1. ScPd6Zn3 (P21/m): r2SCAN Sc-site V_zz 1.00 ×10²¹ V/m², EFG asymmetry parameter η at the Sc site 0.47, abs(C_Q) for Sc 5.32 MHz, Sc NQR frequency ν_NQR (highest line) 1.11 MHz
2. Zn2SnTe4 (P-42m): r2SCAN+rVV10 Zn-site V_zz -0.53 ×10²¹ V/m², EFG asymmetry parameter η at the Zn site 0.27, abs(C_Q) for Zn 1.56 MHz, Zn NQR frequency ν_NQR (highest line) 0.462 MHz, Sn-site V_zz -0.15 ×10²¹ V/m², EFG asymmetry parameter η at the Sn site 0.00
3. D024 ZrPd3 (P63/mmc): vdW-DF-cx formation enthalpy -0.87 eV/atom [experiment: formation enthalpy = -0.8747 eV/atom (powder, direct synthesis calorimetry)]
4. Nb2P4O15 (P21), P 2p3/2 core-level photoemission: HSE06 binding energy E_B (E_VBM = 0) 130.55 eV
5. KNbO3 (Pm-3m): optB88-vdW formation enthalpy -2.82 eV/atom [experiment: KNbO3 (orthorhombic perovskite, Amm2): formation enthalpy = -1336 kJ/mol (powder, 298 K, oxide melt solution calorimetry with thermochemical cycle)]
6. Fe4Pt4Ni5 (P-1), neutral Pt-on-Fe antisite, pure-element reservoirs, 26-atom supercell: r2SCAN formation enthalpy 0.38 eV
7. ZnBe3Te4(210) (P-43m): r2SCAN+rVV10 specific surface energy 0.69 J/m2
8. Ba2V5O9 (P4/mmm): r2SCAN+U bulk modulus B_0 164 GPa